formula	space group	case	experiment	theory	remark	result
La4CuAu	Pnma	-	-	DFT (r2SCAN)	-	computed band gap 0.00 eV
In1 Sb1 Se3	Cmc2$_1$, orthorhombic	-	-	r2SCAN+rVV10	-	hole density of states mass 0.87 m_e; effective density of valence states at 300 K 2e+19 per cm³; distance to the next valence band 0.71 eV
Cr1 Fe4 Ga1	Imma, orthorhombic	-	-	DFT (r2SCAN)	-	magnetic moment 1.25 μB/atom
BaCa2MgSi2O8	P-3	Ba vacancy, in the growth that favours it most	-	r2SCAN with HSE06 band edges	further charges may be stable	formation energy with Fermi level at valence band top (charge +2) 4.70 eV; formation energy with Fermi level at valence band top (charge 0) 5.11 eV; formation energy with Fermi level at valence band top (charge -1) 5.26 eV; formation energy with Fermi level at valence band top (charge -2) 7.09 eV
C$_2$H$_{12}$N$_6$O$_8$S$_2$Zn	I$\bar{4}$2d, tetragonal	-	-	r2SCAN+rVV10 shifted to the HSE06 gap	-	refractive index at long wavelengths 1.55; electronic permittivity 2.41; refractive index at 589 nm 1.57; birefringence at long wavelengths 0.008; birefringence at 589 nm 0.009; Abbe number 63
Na1 O6 U1 V1	P2$_1$/c, monoclinic	-	-	DFT (r2SCAN)	-	density 5.21 g/cm³; energy above competing phases -10 meV/atom; cohesive energy 5.99 eV/atom
C1 O5 Sr3	I4/mcm, tetragonal	-	-	DFT (r2SCAN)	has imaginary modes; without LO-TO splitting	highest zone-center phonon 992 cm-1
Ba2Pd4InGa3	P-4m2	-	-	DFT (r2SCAN)	-	plasma frequency 4.60 eV; rms Fermi velocity 5.82 ×10⁵ m/s; resistivity times mean free path 14.3 ×10⁻¹⁶ Ω m²; lowest plasma frequency 3.36 eV; highest plasma frequency 5.11 eV; resistivity times mean free path along best axis 11.2 ×10⁻¹⁶ Ω m²
dehydrated dioptase (CuSiO$_3$)	-	-	-	r2SCAN shifted to the HSE06 gap	-	refractive index at long wavelengths 1.58; electronic permittivity 2.50; refractive index at 589 nm 1.61; birefringence at long wavelengths 0.059; birefringence at 589 nm 0.070; Abbe number 30
ordered Mg$_{0.5}$Cd$_{0.5}$Te	R3m, rhombohedral	temperature: 300 K	-	r2SCAN+rVV10	-	lattice thermal conductivity (a) 6.1 W/(m K); lattice thermal conductivity (b) 6.1 W/(m K); lattice thermal conductivity (c) 5.4 W/(m K)
In1 P1	P4$_2$/mnm, tetragonal	-	In1 P1 (F-43m): volume = 25.27 Å³/atom (diffraction)	DFT (r2SCAN)	-	volume 27.1 Å³/atom
Co3 Sc2 Si5	C2/c, monoclinic	-	-	DFT (r2SCAN)	-	bulk modulus 161 GPa